Computed values

- MgPd2Al (P4/mmm): DFT-r2SCAN volume per atom 15.0 Å^3/atom
- Y2C (Fd-3m): DFT-r2SCAN volume per atom 23.1 Å^3/atom [expt.: Y2C (R-3m): volume 22.71 Å³/atom (diffraction)]
- zinc aluminum selenide (I-42m), -2% isotropic strain within the (110) plane: HISS volume per atom 23.1 Å^3/atom [expt.: unstrained ZnAl2Se4 (I-4): volume 23.58 Å³/atom (diffraction)]
- CoNi3Mn4 (Im-3m): PET-OMat-S (machine-learned potential) volume per atom 12.2 Å^3/atom
- Ti3RhP2 (P-4m2): DFT-r2SCAN volume per atom 14.3 Å^3/atom
- La3AsS2 (I4/mmm): DFT-r2SCAN volume per atom 27.0 Å^3/atom
- BaSrGa (I4mm): r²SCAN+rVV10 volume per atom 39.6 Å^3/atom
- La5Ru3Ga2 (I2_13): DFT-r2SCAN volume per atom 24.3 Å^3/atom
- CaCeInCl6 (P-31c): r²SCAN+U volume per atom 33.4 Å^3/atom
- GaHF4 (R3c): r²SCAN+rVV10 volume per atom 10.2 Å^3/atom
- BeZn4Se3Te2 (Imm2), under uniaxial strain of -1.5% in the [010] direction: DFT-r2SCAN volume per atom 23.6 Å^3/atom
- Cd0.25Zn0.75S (P63mc), random alloy: r²SCAN+rVV10 volume per atom 20.7 Å^3/atom
- Cr3Si-type Nb3Pt, -2% isotropic strain within the (110) plane: DFT-PBEsol volume per atom 16.5 Å^3/atom [expt.: unstrained Nb3Pt (Pm-3n): volume 17.13 Å³/atom (diffraction)]
- Co11Si28 (R-3m): DFT-r2SCAN volume per atom 13.5 Å^3/atom
- YZnAsO (P4/nmm): SevenNet-l3i5 (machine-learned potential) volume per atom 17.7 Å^3/atom
- In4AlGaP2Sb4 (P1): DFT-HSE06 volume per atom 29.6 Å^3/atom
- Mn6Pt2PdNi (P4mm): DFT-PBEsol (remark: doubtful) volume per atom 13.1 Å^3/atom
- RhAg3Zn4 (P4/mmm): DFT-r2SCAN volume per atom 14.9 Å^3/atom
- CaGd2ThS6 (Pmn2_1): DFT-r2SCAN volume per atom 22.7 Å^3/atom
- Tm5Sb3 (Pnma): r²SCAN+rVV10 volume per atom 26.2 Å^3/atom [expt.: volume 26.37 Å³/atom (273 K, diffraction)]
- C10H10AuN2Te8 (P-1): r²SCAN+D3(BJ) volume per atom 17.9 Å^3/atom
- Au2SiBi (R-3m): DFT-r2SCAN volume per atom 21.1 Å^3/atom
- NbNO2F6 (C2/m), at a pressure of 0.5 GPa: r²SCAN+D3(BJ) (remark: doubtful) volume per atom 12.9 Å^3/atom
- Sc2MnIr2Sn (P-3m1): MACE-MPA-0 (machine-learned potential) volume per atom 17.1 Å^3/atom